According to DFT (r2SCAN), NaBaAsO₄ (P3m1) has a calculated energy band gap of 4.5 eV.
According to DFT (r2SCAN), Rb₂CrO₄ (Pnma) has a calculated energy band gap of 3.4 eV.
According to GW (G0W0 from r²SCAN), SbSBr (Pnma) has a calculated energy band gap of 2.6 eV. Experiment gives it a band gap of 2.22 eV.
At the r²SCAN+rVV10 level, Ba4GaI2Br (P2/m) shows a calculated energy band gap of 0.0 eV.
According to hybrid DFT (HSE06), NiCuAs (P4/nmm) has a calculated energy band gap of 0.0 eV.
According to MS0, Tl₃SbS₃ (R3m) has a calculated energy band gap of 1.8 eV. When Tl3SbS3 (R3m) is measured, the band gap is 1.48 eV (direct).
At the G0W0 with spin-orbit coupling level, Y2SeS2 (Immm) shows a calculated energy band gap of 3.2 eV.
At the GW (G0W0 from PBE) level, ordered Hf₀.₅Ti₀.₅S₂ (I4̄) shows a calculated energy band gap of 3.0 eV.
According to hybrid DFT (HSE06), Cu₃Ga₇Se₁₂ (Cm) has a calculated energy band gap of 0.5 eV.
According to hybrid DFT (HSE06), PHF₄ (Pbcm) has a calculated energy band gap of 9.6 eV.
At the hybrid DFT (HSE06) level, gamma-KNO₃ shows a calculated energy band gap of 5.1 eV.
According to DFT (r2SCAN), NaCdScF₆ (P4₂nm) has a calculated energy band gap of 6.1 eV.
At the r²SCAN+U level, Cu₂MgO₄ (P2/c) shows a calculated energy band gap of 0.4 eV.
According to hybrid DFT (HSE06), Bi₁₆O₂₅ (I4̄2m) has a calculated energy band gap of 0.6 eV.
According to HSE12s, a sheet of HfSTe (P3m1) (3 layers) has a calculated energy band gap of 0.4 eV.
According to hybrid DFT (HSE06), Cs2CuICl6 (I4/mmm) has a calculated energy band gap of 0.7 eV.
At the hybrid DFT (HSE06) level, C₁₀H₁₂BrNO₄ (P1̄) shows a calculated energy band gap of 4.1 eV.
According to an optimally tuned hybrid, K2NiF4-type CaNdAlO₄ (I4mm) (remark: 4f levels left out) has a calculated energy band gap of 5.5 eV.
At the DFT-PBEsol level, Pt4NiGa (Cmmm) (spins alternating (001) planes) shows a calculated energy band gap of 0.0 eV.
At the mTASK level, Hf₂ZrPtS₈ (C2/m) shows a calculated energy band gap of 1.3 eV.
According to GW (G0W0 from HSE06), ZnCdSSe (Cm) (at 1 GPa) has a calculated energy band gap of 2.6 eV. As measured, Cd0.5Zn0.5S0.5Se0.5 (wurtzite, P63mc) has a band gap of 2.45 eV (film, 300 K, optical transmission).
According to DFT (r2SCAN), SrOs₂P₂ (I4/mmm) has a calculated energy band gap of 0.0 eV.
At the hybrid DFT (HSE06) level, BaAg₂SiSe₄ (I222) shows a calculated energy band gap of 1.2 eV. Experimentally, BaAg2SiSe4 (tetragonal, I-42m) has a band gap of 1.83 eV.
According to hybrid DFT (HSE06), Sr2ScZrO6 (P21/c) has a calculated energy band gap of 0.1 eV.